Calculated properties

FeRbOBr2 in Pbcm, orthorhombic was studied in r²SCAN+rVV10, where its ΔHf equals -1.55 eV per atom.
sodium cobalt aluminum oxide (Na3Co3Al2O9) in P321, trigonal was studied in r²SCAN+U, where its ρ_calc equals 4.26 g cm⁻³ and its energy above the lowest-energy combination of other phases equals 123 meV/atom.
Within r2SCAN, Mo2CF2 in P-3m1, trigonal is found to have an ε∞ (r2SCAN) of 27.85.
A two-dimensional crystal of cadmium dichloride in P-4m2, tetragonal (number of layers: 3) was studied in PBE+D3(BJ) (remark: doubtful: the cell may not be fully relaxed), where its energy of cleavage equals 0.19 J m-2.
Within r²SCAN+D4, GeOHF in P212121, orthorhombic is found to have a ΔHf of -1.53 eV per atom.
Within r²SCAN+rVV10, manganese iridium phosphide (MnIrP) in P4/nmm, tetragonal is found to have a ΔHf of -0.46 eV per atom.
Within TPSS, the rutile titanium(IV) oxide(110) surface (d_slab = 13.1 Å) (remark: doubtful: it includes the strain energy of another functional's geometry) is found to have a γ_surf of 0.57 J m-2. In the lab, TiO2 (rutile, P42/mnm) shows a mean surface energy of 2.2 J/m² (surface enthalpy).
B1 lithium chloride was studied in GLLB-SC, where its average electron effective mass equals 0.49 m0.
Within HSE06, W3O12B2 in P31m, trigonal is found to have a computed minimum direct band gap of 3.70 eV and a computed energy gap including spin-orbit interaction of 3.65 eV.
wurtzite zinc(II) sulfide in P63mc, hexagonal was studied in PET-OMat-S (machine-learned potential), where its lowest optical phonon frequency at Γ (imaginary shown as negative) equals 75.73 cm-1.
InTlO2Cl2 in Pmm2, orthorhombic was studied in r2SCAN, where its ρ_calc equals 5.53 g cm⁻³, its energy above the lowest-energy combination of other phases equals 37 meV/atom and its E_coh per atom equals 3.37 eV per atom.
lithium calcium lanthanum nitride (LiCaLaN2) in P3m1, trigonal was studied in r²SCAN, of the electrons alone, at long wavelengths, where its optical anisotropy Δn equals 0.103 and its refractive index equals 2.552.
Within r2SCAN, the La-Pt-Al compound LaPtAl in P4/nmm, tetragonal is found to have a ρ_calc of 9.02 g cm⁻³, an energy above the lowest-energy combination of other phases of 32 meV/atom, an E_coh per atom of 5.49 eV per atom and a D(EF) of 0.59 per eV per atom.
Within a calculation of effective masses (r²SCAN on HSE06's structure, without spin-orbit coupling), BeCN2 in Cm, monoclinic is found to have a splitting between the top two valence bands at the VBM of 1.84 eV, a minimum vertical separation between the two lowest conduction bands near the CBM (r2SCAN) of 4.14 eV and a minimum energy spacing between the highest and second-highest valence bands near the band edge of 1.71 eV.
ordered Hf0.25Zr0.5Ti0.25N in Cm, monoclinic was studied in r2SCAN (remark: doubtful: it includes the strain energy of another functional's geometry), where its ΔHf equals -1.89 eV per atom.
Within PBEsol, PbZrS3 in Pnma (remark: without LO-TO splitting) is found to have a highest Γ-point phonon frequency of 397 cm-1.
Within PET-OMat-S (machine-learned potential), rhombohedral tetraaluminium tricarbide in R-3m, rhombohedral (P = 2 GPa) is found to have an atomic volume of 11.5 Å^3/atom. In experiments on Al4C3 (R-3m) at ambient pressure, the volume is 11.42 Å³/atom (diffraction).
Within HSE06, Na5H5B6O14 in P-1 is found to have a computed minimum direct band gap of 6.09 eV, a ρ_calc of 2.24 g cm⁻³ and an energy above the lowest-energy combination of other phases of 62 meV/atom.
Within WC, B6P in R-3m is found to have an average electron effective mass of 0.37 m0.
tetradymite-type Bi2Te2Se was studied in r²SCAN+rVV10, where its energy of exfoliation equals 18.3 meV/Å^2.
BiCrO3 in Cc was studied in the learned potential PET-OMATPES, at its own relaxed structure and not DFT's, where its mean atomic volume of the MLFF-optimized structure equals 12.56 Å^3/atom, its MLFF-predicted E_form after MLFF relaxation equals -1.750 eV per atom and its ML-potential decomposition energy (negative if stable, all structures relaxed with the same potential) equals 140 meV/atom. Measurements on BiCrO3 (C2/c) find a volume of 11.77 Å³/atom (50 K, diffraction).
Rb2Ce2ZnTe5 in Cmcm was studied in r²SCAN+rVV10, where its maximum magnetic moment on an individual atom equals 1.04 μ_B.
NaHg2TiF6 in C2 was studied in r²SCAN+U, where its ρ_calc equals 5.44 g cm⁻³, its energy above the lowest-energy combination of other phases equals 14 meV/atom and its D(EF) equals 0.04 per eV per atom.
hafnium platinum antimonide (Hf3Pt4Sb4) in I-42m, tetragonal was studied in r2SCAN, where its total magnetic moment per atom equals 0.00 μB per atom.
Within HSE06@PBE, anti-La2O3-type Mg3Sb2 (P = 3 GPa) is found to have a computed minimum direct band gap of 1.786 eV.
TaSiAs in P4/nmm was studied in r2SCAN, where its ρ_calc equals 9.77 g cm⁻³, its energy above the lowest-energy combination of other phases equals -48 meV/atom, its E_coh per atom equals 5.71 eV per atom and its D(EF) equals 0.24 per eV per atom.
Within PBE, sodium beryllium arsenide (Na3Be4As4) in P-6m2, hexagonal is found to have a total magnetic moment per atom of 0.00 μB per atom.
Within PBE, La2Al2I in P63/mmc is found to have a total magnetic moment per atom of 0.00 μB per atom.
tetragonal barium dioxide in I4/mmm, tetragonal ([110], [001] shear strain component = +3%) was studied in PBEsol (remark: without LO-TO splitting), where its highest Γ-point phonon frequency equals 915 cm-1. Measurements on unstrained BaO2 (I4/mmm) find a highest zone-centre phonon of 843 cm⁻¹ (powder, Raman).
Within r²SCAN+rVV10, cesium nickel iodide (CsNiI3) in Pm-3m, cubic is found to have a ρ_calc of 5.51 g cm⁻³, an energy above the lowest-energy combination of other phases of 73 meV/atom and an E_coh per atom of 2.86 eV per atom.
the Ir-Rh compound IrRh in P4/mmm, tetragonal was studied in PBEsol, where its bulk modulus equals 346 GPa.
Within r2SCAN, SnInSeBr in Pmn21, orthorhombic is found to have an average electron effective mass of 0.23 m0.